DFT results

With optB88-vdW, we obtain for half-Heusler LiCdP (F-43m) a minimum optical phonon frequency ω_min at the Γ point (imaginary modes negative) of 200.1 1/cm. With r2SCAN+D4, we obtain for monoclinic Te11Cl2 (C2) a ρ_calc of 5.49 g/cm³ and an energy above the convex hull of competing phases of 49 meV atom⁻¹. With a calculation of effective masses (r2SCAN on HSE06's structure, without spin-orbit coupling), we obtain for CsLaNb2O7 (P4/mmm) (remark: or more) a maximum directional electron effective mass of 50 m_e and a hole effective mass in the heaviest direction of 50 m_e. Calculations on cubic RbKMg2F6 (Fm-3m) with DFT (PBEsol) yield a static dielectric constant κ of 6.6. With r2SCAN+rVV10, we obtain for monoclinic Cs2PbGeBr6 (P2_1/m) an E_form of -1.33 eV atom⁻¹. Calculations on monoclinic SiH (P2_1/m) with r2SCAN+rVV10 yield a magnetic moment of 0.00 μB/atom. With DFT (PBEsol), we obtain for a tetragonal Sr2MoRuO6(100) slab (I4/m) (11.2 Å film) a valence band maximum below the vacuum level of 4.08 eV. With DFT (r2SCAN), we obtain for 4H-ZnS (P6_3mc) (-1.5% biaxial strain in the (0001) plane) a direction-averaged hole mass mh (harmonic mean) of 0.477 m_e, an energy relative to the unstrained structure of 4.590 meV atom⁻¹ and an average in-plane stress (tensile positive) of -2.475 GPa. When unstrained ZnS (phase not stated) is measured, the hole mass is 0.58 m_e. With DFT (r2SCAN), we obtain for BaPd2AuSb (P4/nmm) a ρ_calc of 9.25 g/cm³, a crystal binding energy relative to isolated atoms of 3.93 eV atom⁻¹ and a density of states at the Fermi energy of 0.643 per eV per atom. With DFT (r2SCAN), we obtain for trigonal Pt2Ga3 (P-3m1) (+1.5% biaxial strain in the (0001) plane) a ρλ figure of merit for c-axis transport of 22.39 10⁻¹⁶ Ω m², an energy relative to the unstrained structure of 3.513 meV atom⁻¹ and an average in-plane stress (tensile positive) of 2.413 GPa. Calculations on hexagonal MoP (P-6m2) (-0.5% uniaxial strain along [11-20]) with PET-OMAD-S (machine-learned potential) yield a minimum optical phonon frequency ω_min at the Γ point (imaginary modes negative) of 398.7 1/cm. Calculations on tetragonal WCo (P4/mmm) with DFT (r2SCAN) yield an average volume per atom of 13.2 Å3/atom. With DFT (PBEsol), we obtain for MgZn3Te4 (P-43m) an E_form of -0.48 eV atom⁻¹. With r2SCAN+rVV10, we obtain for tetragonal RbF3 (I4_1/amd) a ρ_calc of 3.43 g/cm³, an energy above the convex hull of competing phases of 156 meV atom⁻¹ and a crystal binding energy relative to isolated atoms of 2.33 eV atom⁻¹. With r2SCAN+rVV10, we obtain for InSiTe3 (P-31m) a ρ_calc of 5.58 g/cm³, an energy above the convex hull of competing phases of -53 meV atom⁻¹ and a crystal binding energy relative to isolated atoms of 3.29 eV atom⁻¹. With DFT (r2SCAN), we obtain for tetragonal ZrVB2 (P4/mmm) (on the lattice of ZrVC2) an electrical resistivity at 300 K of 7.0 μΩ·cm. Calculations on orthorhombic CaRuO3 (Pnma) with DFT (PBEsol) yield a near-Fermi-level density of states (DOS, window half-width ≈ 0.4 eV) of 0.669 states/eV per atom, a DOS spin polarization near EF of -13.23 % and a max. atomic spin moment ms of 0.632 Bohr magnetons. With DFT (r2SCAN), we obtain for LaAlGe (I41md) (at 1.5 GPa) an average volume per atom of 23.1 Å3/atom. In the lab, LaAlGe (I41md) at ambient pressure shows a volume of 23.23 Å³/atom (diffraction). With DFT (r2SCAN), we obtain for tetragonal Fe2MnGa (I4/mmm) an average volume per atom of 12.8 Å3/atom. With r2SCAN+rVV10, we obtain for orthorhombic Cs5U2S4ICl8 (Immm) (remark: the magnetic order is undecided) a largest atomic magnetic moment of 1.88 Bohr magnetons, a saturation magnetization of 0.07 T and a ferromagnetic stabilization energy relative to the lowest competing magnetic order of 0.0 meV per magnetic atom. Calculations on trigonal Ca2SeCl2 (P-3m1) with r2SCAN+rVV10 yield an E_form of -2.60 eV atom⁻¹. With r2SCAN+U, we obtain for rhombohedral Co2FeSbO6 (R3) a ρ_calc of 6.08 g/cm³. With DFT (PBE), we obtain for FeSi-type OsSi a magnetic moment of 0.00 μB/atom. Calculations on Li2AgAl (F-43m) with DFT (PBEsol) yield a compression modulus of 57 GPa. With DFT (r2SCAN), we obtain for tetragonal MnFePt2Sb2 (P-4m2) an average volume per atom of 19.8 Å3/atom. Calculations on rhombohedral Co2As3P3 (R-3) with DFT (r2SCAN) yield a ρ_calc of 5.76 g/cm³, an energy above the convex hull of competing phases of 36 meV atom⁻¹ and a crystal binding energy relative to isolated atoms of 3.89 eV atom⁻¹. Calculations on Y2Ga3 (Cmcm) with DFT (r2SCAN) yield a ρ_calc of 5.81 g/cm³, an energy above the convex hull of competing phases of 0 meV atom⁻¹, a crystal binding energy relative to isolated atoms of 4.12 eV atom⁻¹ and a density of states at the Fermi energy of 0.42 per eV per atom. With r2SCAN+rVV10, we obtain for rhombohedral MgGeN2 (R3m) (remark: doubtful: it includes the strain energy of another functional's geometry) an E_form of -0.59 eV atom⁻¹. Calculations on tetragonal CsLuO2 (I-42d) with r2SCAN, of the electrons alone, at long wavelengths yield a n of 1.780 and a birefringence of 0.027. With PBE+D3(BJ), we obtain for CaPb3 (Pm-3m) a minimum optical phonon frequency ω_min at the Γ point (imaginary modes negative) of 44.40 1/cm. With PET-MAD-S 1.6 (machine-learned potential), we obtain for hexagonal TiCuAl2 (P-6m2) a minimum optical phonon frequency ω_min at the Γ point (imaginary modes negative) of 123.6 1/cm. Calculations on the (0001) surface of Y2Mg2Nb3B12 (P-6m2) with RPBE yield a ΔE_H (RPBE) of -0.11 eV, a RPBE-calculated adsorption energy E_ads for CH3 of 1.09 eV and a ΔE_H* − ΔE_CH3* from RPBE of -1.21 eV.